{"compound": "SrNiZnP2", "space_group": "P4/nmm, No. 129", "system": "spin-restricted", "method": "r2SCAN meta-GGA", "shear modulus [GPa]": 29, "Young's modulus [GPa]": 78}
{"compound": "YbNiPF", "space_group": "P4/nmm, No. 129", "method": "the free ion's multiplets", "free f ion's effective moment at 300 K [μB]": 0.00}
{"compound": "Ta3Ti2V2C7", "space_group": "R-3m", "system": "-1.5% biaxial strain in the (11-20) plane", "method": "PET-MAD-S 1.6 (machine-learned potential)", "energy relative to the unstrained cell [meV/atom]": 7.090, "mean in-plane stress, positive in tension [GPa]": -7.604}
{"compound": "LuOCl (lutetium oxychloride)", "space_group": "Pmmn, No. 59", "method": "r²SCAN+rVV10", "density [g/cm³]": 6.12, "cohesive energy [eV/atom]": 6.30}
{"compound": "LiYRh4", "space_group": "P63mc, No. 186", "method": "r2SCAN meta-GGA", "formation energy [eV/atom]": -0.47}
{"compound": "TiTaCo4Al2", "space_group": "R-3m, No. 166", "method": "r2SCAN meta-GGA", "energy above competing phases [meV/atom]": 7, "states at Fermi level [per eV per atom]": 0.36}
{"compound": "cubic lanthanum dihydride", "system": "+0.5% biaxial strain parallel to (001)", "method": "GGA-PBE", "volume [Å³/atom]": 15.1, "experiment": "unstrained LaH2 (Fm-3m): volume = 15.17 Å³/atom (diffraction)"}
{"compound": "Ruddlesden-Popper barium orthostannate", "system": "+1.6% uniaxial strain parallel to [001]", "method": "GLLB-SC", "hole mass (harmonic mean over directions) [m_e]": 1.821}
{"compound": "CaRh2P2", "space_group": "I4/mmm", "method": "GGA-PBE", "density of states within about 0.2 eV of the Fermi level [states/eV per atom]": 0.568}
{"compound": "GaTaO4 (gallium tantalate)", "space_group": "C2/m, No. 12", "method": "r²SCAN+rVV10", "density [g/cm³]": 7.05, "energy above competing phases [meV/atom]": 33, "cohesive energy [eV/atom]": 6.51}
{"compound": "BiBr3 (bismuth tribromide)", "space_group": "P21/c, No. 14", "method": "r²SCAN+D4", "formation energy [eV/atom]": -0.80, "experiment": "formation enthalpy = -276 kJ/mol (298 K)"}
{"compound": "Al2GaP2As", "space_group": "I-4m2, No. 119", "method": "GFN1-xTB (tight binding)", "lowest optical phonon at the zone centre (negative if imaginary) [cm⁻¹]": 78.40}
{"compound": "MgMoN2", "space_group": "P63/mmc, No. 194", "system": "+2% biaxial strain parallel to (0001)", "method": "GGA-PBEsol", "lowest optical phonon at the zone centre (negative if imaginary) [cm⁻¹]": 117.1, "mean lattice thermal conductivity at 300 K [W/(m K)]": 40.46, "lattice thermal conductivity across the c axis at 300 K [W/(m K)]": 49.48, "lattice thermal conductivity along the c axis at 300 K [W/(m K)]": 22.41, "mean lattice thermal conductivity at 300 K with a single isotope of each element [W/(m K)]": 47.77}
{"compound": "LiSrInN2", "space_group": "P2/m, No. 10", "method": "r²SCAN, averaged at 300 K", "mean hole mass [mₑ]": 0.76}
{"compound": "CaTiN2", "space_group": "R-3m", "method": "GGA-PBE", "formation energy [eV/atom]": -1.35}
{"compound": "RhAsP", "space_group": "P21/c, No. 14", "method": "r2SCAN meta-GGA", "magnetic moment [μB/atom]": 0.00}
{"compound": "MnS", "space_group": "P4/nmm", "method": "r²SCAN+rVV10 fit to orders, mean field", "mean-field Néel temperature by the fit to orders [K]": 1439}
{"compound": "KNaPb2O3", "space_group": "P1, No. 1", "method": "r2SCAN meta-GGA", "density [g/cm³]": 6.18, "cohesive energy [eV/atom]": 3.68}
{"compound": "ZnBe2N2", "space_group": "I4/mmm, No. 139", "method": "r2SCAN meta-GGA", "hole mass in the heaviest direction [mₑ]": 1.18, "holes' distance to the next band at their edge [eV]": 0.00, "electrons' least distance to the next band, among the states near their edge [eV]": 3.69, "holes' least distance to the next band, among the states near their edge [eV]": 0.00}
{"compound": "GaAlPSb", "space_group": "R3m", "system": "Ge substituting for Sb, 14.3% Ge", "method": "GGA-PBEsol", "density of states within about 0.4 eV of the Fermi level [states/eV per atom]": 0.121}
{"compound": "wolframite-type iron(II) molybdate", "space_group": "P2/c, No. 13", "system": "double counting: following, kelvin: 600", "method": "PBEsol+DMFT at 600 K, paramagnetic", "paramagnet's gap by DMFT [eV]": 0.9, "paramagnet's largest lasting local moment along one axis by DMFT [μB]": 3.7, "largest instantaneous local moment along one axis by DMFT [μB]": 3.78}
{"compound": "Ge2AsP3", "space_group": "Pnma", "system": "temperature: 300, bands: hse06, carriers: holes, doping: 19", "method": "perturbation theory (r²SCAN)", "electronic permittivity, as AMSET was given it": 9.6}
{"compound": "rock-salt calcium sulphide", "system": "at a pressure of 4 GPa", "method": "GGA-PBEsol", "shear modulus (Hill average) [GPa]": 47.48, "Young's modulus (Hill average) [GPa]": 118.4, "elastic constant C11 [GPa]": 179.7, "elastic constant C12 [GPa]": 26.99, "elastic constant C44 [GPa]": 34.21}
{"compound": "CuAlF5", "space_group": "Pmmm, No. 47", "method": "r2SCAN meta-GGA", "formation energy [eV/atom]": -2.95}
{"compound": "SrBiO2I", "space_group": "I4mm, No. 107", "method": "r2SCAN meta-GGA", "density [g/cm³]": 6.56, "energy above competing phases [meV/atom]": 54, "cohesive energy [eV/atom]": 4.17}
{"compound": "Mn7NiSi12P", "space_group": "Cc", "method": "r2SCAN meta-GGA", "magnetic moment [μB/atom]": 0.00}
{"compound": "LaPb3", "space_group": "Pm-3m", "system": "at 4 GPa", "method": "GGA-PBE", "volume [Å³/atom]": 28.6, "experiment": "LaPb3 (Pm-3m) at ambient pressure: volume = 29.52 Å³/atom (diffraction)"}
{"compound": "K2S2O5", "space_group": "P21/m, No. 11", "method": "HSE06 hybrid DFT", "calculated least direct gap [eV]": 4.80}
{"compound": "NaSrFeF6", "space_group": "P212121", "method": "r2SCAN meta-GGA", "remark": "the magnetic order is undecided", "largest atomic moment [μB]": 4.02, "magnetisation [T]": 0.45, "lead of parallel spins over the best other order [meV per magnetic atom]": 0.0}
{"compound": "ordered Ga0.6Al0.4N", "space_group": "R3m, No. 160", "system": "(0001) plane strained biaxially by +1.5%, remaining dimensions unchanged", "method": "HSE06 hybrid DFT", "calculated smallest direct gap [eV]": 3.462, "experiment": "Ga0.6Al0.4N (alloy, wurtzite, P63mc): band gap = 4.22 eV (film, 295 K, optical transmission)"}
{"compound": "Be5Co", "space_group": "F-43m, No. 216", "method": "DFT-LDA", "calculated band gap [eV]": 0.00}
{"compound": "Cs3BiF6", "space_group": "P21/c, No. 14", "method": "r2SCAN meta-GGA", "formation energy [eV/atom]": -2.83}